When SrAl2S4 [I422] is calculated with r²SCAN, the lattice constant a is 7.494 Å, the lattice constant c is 5.895 Å, the density is 2.707 g/cm³, the mean distance to the nearest neighbour is 2.390 Å, the shortest distance from Sr to its first shell of neighbours is 3.174 Å and the longest distance from Sr to its first shell of neighbours is 3.174 Å. We ran r²SCAN on Ag substituting for Pd (site 4 of 4) in AuPd8Y3 [No. 8] (1 in every 24 substituted) (remark: doubtful: the cells may differ in a second way, such as a distortion that only some of them made, so their differences needn't come from the stated change) and found that its lattice constant a is 9.239 Å and its lattice constant b is 5.366 Å. We ran HSE06+D3 on BiVO8Se2 [No. 14] and found that its lattice constant a is 6.724 Å, its lattice constant b is 7.092 Å, its lattice constant c is 26.979 Å and its cell angle β is 90.18 degrees. Measurements on Tl3AsSe3 (R3m) find a = 9.8, c = 7.08 Å. We ran BEEF-vdW on Tl3AsSe3 [R3m] and found that its lattice constant a is 10.419 Å and its lattice constant c is 7.322 Å. We ran r²SCAN on GaAuZr6 [No. 200] and found that its lattice constant a is 5.496 Å. When MnMoNbTa [No. 44] is calculated with r²SCAN, the lattice constant a is 4.439 Å, the lattice constant b is 4.440 Å, the lattice constant c is 6.274 Å, the density is 11.40 g/cm³, the mean distance to the nearest neighbour is 2.718 Å and the mean distance from Mo to its 8 nearest neighbours is 2.718 Å. We ran r²SCAN+rVV10 on Ge8SiC7 [P3m1] and found that its lattice constant a is 2.923 Å, its lattice constant c is 29.50 Å, its density is 5.276 g/cm³, its mean distance to the nearest neighbour is 1.891 Å, its shortest distance from C to its first shell of neighbours is 1.575 Å and its longest distance from C to its first shell of neighbours is 1.978 Å. We ran r²SCAN on Au substituting for B in hexagonal Mg3BN3 (1 in every 6 substituted) and found that its lattice constant a is 3.544 Å, its lattice constant c is 16.32 Å, its mean distance from the doped site to its 2 nearest neighbours is 1.914 Å and its change in volume per atom is 2.491 %. When GeSi4C [Imm2] (+1.6% uniaxial strain along [010]) is calculated with r²SCAN, the lattice constant a is 3.630 Å, the lattice constant b is 11.07 Å, the lattice constant c is 5.104 Å, the density is 3.190 g/cm³, the mean distance to the nearest neighbour is 2.079 Å and the shortest distance from Si to its first shell of neighbours is 1.904 Å. When Al3Ga2PdMg3 [No. 189] is calculated with r²SCAN (remark: doubtful: two programs disagree under PBEsol), the lattice constant a is 6.784 Å and the lattice constant c is 4.003 Å. When CH4 [No. 217] (pressurized to 1.5 GPa) is calculated with HSE06+D3 (remark: doubtful: two programs disagree under rVV10), the lattice constant a is 4.241 Å and the change in volume is -18.79 %. We ran HSE06 on Sr3AsClBr2 [P4/mmm] (+0.5% biaxial strain in the (001) plane) and found that its lattice constant a is 6.206 Å, its lattice constant c is 6.275 Å, its density is 3.663 g/cm³, its mean distance to the nearest neighbour is 3.103 Å, its shortest distance from Cl to its first shell of neighbours is 3.103 Å and its longest distance from Cl to its first shell of neighbours is 3.103 Å. We ran HSE06 on BVO4 [No. 82] and found that its lattice constant a is 4.932 Å, its lattice constant c is 7.211 Å, its density is 2.381 g/cm³ and its mean distance to the nearest neighbour is 1.495 Å. We ran r²SCAN on Hf2Zr2C3O [R-3m] (at 15 GPa) and found that its lattice constant a is 3.233 Å, its lattice constant c is 31.49 Å, its density is 10.34 g/cm³ and its mean distance to the nearest neighbour is 2.249 Å. In experiments on Zn4P6N12O (I-43m), a = 8.242 Å. We ran r²SCAN on Zn4P6N12O [No. 217] and found that its lattice constant a is 8.016 Å, its density is 4.071 g/cm³ and its mean distance to the nearest neighbour is 1.716 Å. Experimentally, RhSb3 (Im-3) has a = 9.226 Å (skutterudite). When RhSb3 [Im-3] is calculated with r²SCAN0, the lattice constant a is 9.220 Å. We ran r²SCAN on Zn substituting for Mg (next to 4 Au, 4 Ir and 6 Mg) in Mg3IrAu2 [P4/mmm] (1 in 12) and found that its lattice constant a is 3.154 Å, its lattice constant c is 9.877 Å, its mean distance from the doped site to its 14 nearest neighbours is 2.908 Å and its change in volume per atom is -0.852 %. When As substituting for Te in HfSnS2Te2 [Imma] (1 in 8) is calculated with GGA-PBEsol, the lattice constant a is 7.647 Å, the lattice constant b is 7.610 Å, the lattice constant c is 10.75 Å, the mean distance from the doped site to its 3 nearest neighbours is 2.675 Å and the change in volume per atom is -2.248 %. Experimentally, Tl2O3 (Ia-3) has a = 10.59 Å (D5_3 (bixbyite type), diffraction). We ran vdW-DF2 on cubic Tl2O3 and found that its lattice constant a is 11.016 Å. We ran r²SCAN on HgMgSe2 [No. 115] ((001) biaxial strain, ε = +1.2%) and found that its lattice constant a is 4.367 Å, its lattice constant c is 5.870 Å, its density is 5.678 g/cm³, its mean distance to the nearest neighbour is 2.606 Å, its shortest distance from Se to its first shell of neighbours is 2.579 Å and its longest distance from Se to its first shell of neighbours is 2.685 Å. When Co3Ti5 [No. 123] is calculated with GGA-PBEsol, the lattice constant a is 2.957 Å and the lattice constant c is 12.34 Å. When a (110) slab of PdMoV2 (film thickness ~11 Å) is calculated with GGA-PBEsol, the lattice constant a is 4.335 Å, the lattice constant b is 5.965 Å, the mean distance to the nearest neighbour is 2.527 Å and the height between the outermost atoms is 8.549 Å. When Al4BaSe7 [No. 7] is calculated with GGA-PBE, the lattice constant a is 7.737 Å, the lattice constant b is 6.641 Å, the lattice constant c is 14.989 Å and the cell angle β is 120.95 degrees. When RhMo2Nb3 [No. 123] is calculated with r²SCAN, the lattice constant a is 3.220 Å, the lattice constant c is 9.534 Å, the density is 9.634 g/cm³, the mean distance to the nearest neighbour is 2.756 Å and the mean distance from Nb to its 14 nearest neighbours is 2.961 Å. We ran HSE06 on Y4N2STe2 [No. 12] and found that its lattice constant a is 13.84 Å, its lattice constant b is 4.005 Å, its lattice constant c is 10.38 Å, its density is 5.148 g/cm³, its mean distance to the nearest neighbour is 2.430 Å and its β of the conventional cell is 131.2 °. In experiments on SbNbO4 (stibiocolumbite, Pna21), the density is 5.68 g/cm³ (calculated from unit cell, X-ray). When SbNbO4 [No. 36] is calculated with r²SCAN, the lattice constant a is 3.929 Å, the lattice constant b is 14.70 Å, the lattice constant c is 5.775 Å, the density is 5.551 g/cm³ and the mean distance to the nearest neighbour is 1.949 Å. We ran r²SCAN on Cd substituting for Zn (site 5 of 5) in Zn5Mg2S7 [No. 160] (1 in every 15 substituted) and found that its lattice constant a is 3.876 Å, its lattice constant c is 66.79 Å, its mean distance from the doped site to its 4 nearest neighbours is 2.515 Å and its change in volume per atom is 1.274 %. Experimentally, AlScGe (Cmcm) has a = 3.934, b = 9.928, c = 5.519 Å (cell quoted from ICSD entry 608009, on the paper's own axes). We ran r²SCAN on AlScGe [No. 63] and found that its lattice constant a is 3.919 Å, its lattice constant b is 9.927 Å, its lattice constant c is 5.512 Å, its density is 4.478 g/cm³ and its mean distance to the nearest neighbour is 2.694 Å. When Pb3Zr5 (P63/mcm) is measured, a = 8.53 Å (Mn5Si3 type). When Pb3Zr5 [No. 193] is calculated with r²SCAN, the lattice constant a is 8.623 Å and the lattice constant c is 5.874 Å. We ran HSE06 on ZnCdGe2As4 [No. 82] (ε_[001] = +0.8%, uniaxial) and found that its lattice constant a is 5.818 Å, its lattice constant c is 11.38 Å, its density is 5.368 g/cm³, its mean distance to the nearest neighbour is 2.472 Å, its shortest distance from Cd to its first shell of neighbours is 2.623 Å and its longest distance from Cd to its first shell of neighbours is 2.623 Å. We ran r²SCAN on PdSrO3 [No. 182] and found that its lattice constant a is 5.712 Å, its lattice constant c is 5.380 Å, its density is 5.287 g/cm³, its mean distance to the nearest neighbour is 2.117 Å and its mean distance from Pd to its 6 nearest neighbours is 2.016 Å. We ran HSE06 on Zn substituting for Si (site 1 of 2) in keatite (SiO2) [No. 96] (1 in every 12 substituted) and found that its lattice constant a is 7.453 Å, its lattice constant c is 9.364 Å, its mean distance from the doped site to its 4 nearest neighbours is 1.913 Å and its change in volume per atom is 1.190 %.